| crystal | space group | method | calculated band gap [eV] | measured |
|---|---|---|---|---|
| In3AlP4 | P-4m2, tetragonal | HSE06 | 1.91 | In3AlP4 (alloy, P63mc): band gap 2.05 eV (nanostructure, 300 K, cathodoluminescence) |
| BiMnO3 | C2/c | r2SCAN+U | 0.27 | band gap 0.9 eV (monoclinic distorted perovskite, powder, soft X-ray emission and absorption) |
| cubic double perovskite Sr2ZnMoO6 | - | HSE06 | 3.54 | Sr2ZnMoO6 (I4/m): band gap 2.7 eV (powder, diffuse reflectance) |
| V2WSe6 | C2/m, monoclinic | HSE06 | 0.00 | - |